DFT results

formula	symmetry	method	theoretical blueshift of the optical absorption onset from the electronic band gap [eV]	birefringence value (Δn) at λ = 589 nm	refractive index at 589 nm	experiment
Ga2Se3	Cmc21, no. 36	an independent-particle absorption spectrum (r2SCAN, shifted to HSE06's gap)	0.27	0.558	2.95	Ga2Se3 (F-43m): refractive index = 2.7 (Wemple-DiDomenico fit to the index from reflectance below the gap)
Rb2KTe3	Pbam, no. 55	an independent-particle absorption spectrum (r2SCAN+rVV10, shifted to HSE06's gap)	0.45	0.789	2.50	-
SiTeS	C2/m	an independent-particle absorption spectrum (r2SCAN+rVV10, shifted to HSE06's gap)	0.50	0.612	2.65	-
Sn6SiO8	F-43m, no. 216	an independent-particle absorption spectrum (r2SCAN, shifted to G0W0's gap)	0.50	0.000	2.25	-
Tl4HfTiO6	Amm2, no. 38	an independent-particle absorption spectrum (r2SCAN, shifted to HSE06's gap)	1.33	0.063	2.22	-